Calculated properties

formula, symmetry, observed, functional, cell volume per atom [Å3/atom]
zinc-blende CdSe, -, CdSe (P63mc): volume = 28.05 Å³/atom (diffraction), PET-OMat-S (machine-learned potential), 29.9
ordered Mg0.5Zn0.5O, "P4/mmm, tetragonal", -, LDA, 9.2